SrMg2Sb2 (P-3m1), at 600 K by r2SCAN+rVV10 → lattice thermal conductivity (a) 3.7 W/(m K), lattice thermal conductivity (b) 3.7 W/(m K), lattice thermal conductivity (c) 3.6 W/(m K)
Cs2PtCl6(110) [Fm-3m] with a HoN(100) [Fm-3m] overlayer by r2SCAN+rVV10 → work of separation 0.458 J/m², shortest distance across 2.92 Å, interface dipole -1.42 eV
CsCl-type TlBr (Pm-3m) by r2SCAN+D4 → volume 31.8 Å³/atom; vs experiment: volume 31.52 Å³/atom (diffraction)
K4HfSb2F14 (P-1) by r²SCAN → volume 16.3 Å³/atom
PdCu4 (I4/m), +1.5% uniaxial strain along [001] by HSE12s → calculated band gap 0.00 eV
(110)-oriented V3Ni2 surface (I4/mmm), 7.0 Å film by MEAM (force field) → surface energy 2.16 J/m2
MgCd2Te3 (C2), +1.5% shear strain between [100] and [010] by PBEsol → mean distance to the nearest neighbour 2.822 Å, shortest distance from Te to its first shell of neighbours 2.811 Å, longest distance from Te to its first shell of neighbours 2.839 Å
GdAgOSe (P4/nmm) by r²SCAN → lowest optical phonon at the zone centre (negative if imaginary) 30.35 cm⁻¹
terlinguaite (Hg2OCl), at 300 K by r²SCAN → lattice thermal conductivity 1.1 W/(m K), isotopically pure lattice thermal conductivity 1.1 W/(m K), lattice thermal conductivity in 100 nm grains 0.87 W/(m K), lattice thermal diffusivity 0.60 mm²/s, isochoric heat capacity 1.83 MJ/(m³ K), heat capacity weighted anharmonic linewidth percent of frequency 4.7
Nd2MgSnO6 (P21/c), at 300 K by r²SCAN → frequency below which heat is carried in 100 nm grains (50%) 67 cm-1, frequency below which heat is carried in 100 nm grains (90%) 240 cm-1
Hf3GeO8 (I-42m) by r²SCAN → Frohlich mass (hole) 2.2 m_e, Frohlich mass (electron) 1.4 m_e
Cs2ZrI5Br (I4mm) by r2SCAN+rVV10 → quadrupole coupling size (Zr) 10.3 MHz, highest NQR line (Zr) 3.08 MHz, field gradient Vzz (Br) 10.4 ×10²¹ V/m², field gradient's asymmetry (Br) 0.00, quadrupole coupling size (Br) 77.7 MHz, highest NQR line (Br) 38.9 MHz
Zr2ON2 (I4/mmm), at 600 K by r²SCAN → lattice thermal conductivity within one 100 nm grain (a) 7.4 W/(m K), lattice thermal conductivity within one 100 nm grain (b) 7.4 W/(m K), lattice thermal conductivity within one 100 nm grain (c) 5.5 W/(m K)
CoNi7 (Fm-3m) by r²SCAN → mean on site force constant (Co) 168 N/m, mean on site force constant (Ni) 167 N/m
Pd5Cd (Cmmm) by r²SCAN → states at the Fermi level per eV per atom of its element (Pd 4d) 1.14, states at the Fermi level per eV per atom of its element (Cd 4d) 0.009
CrMn2Rh (P4/mmm) by r²SCAN → formation energy -0.29 eV/atom
BeBr2·H2O (Cmc21) by r2SCAN+rVV10 → formation energy -1.12 eV/atom
(101)-oriented MgSe2 surface (Pnnm), Se termination above Mg, from the bulk band edges by r²SCAN → surface electron affinity 4.08 eV
MgS(100) [Fm-3m]/SrO(100) [Fm-3m] junction by r2SCAN+rVV10 with HSE06 band edges → valence offset (film less substrate) 1.93 eV, conduction offset (film less substrate) 0.992 eV
SrAgP (P63/mmc) by r²SCAN → electron density of states mass 0.91 m_e, effective density of conduction states at 300 K 2.2e+19 per cm³, distance to the next conduction band 0.01 eV, hole mass 0.20 m_e, hole density of states mass 0.40 m_e, effective density of valence states at 300 K 6.4e+18 per cm³
YAuSi3 (P2/m) by r²SCAN → colour CIELAB (L*) 77, colour CIELAB (a*) 1, colour CIELAB (b*) 0.00, colour CIELAB (C*) 1
Ti4Mo3Rh (Pmmm) by r²SCAN → permittivity at 633 nm (ε1) -3.9, permittivity at 633 nm (ε2) 22
Tl2AgMoCl6 (R-3m) by r2SCAN+U+rVV10 → nearest neighbours (Mo–Cl) 2.45 Å, nearest neighbours (Ag–Cl) 2.64 Å, nearest neighbours (Tl–Cl) 3.30 Å
ScIn2S4 (C2/m) by r²SCAN → shear modulus 19 GPa, Young's modulus 50 GPa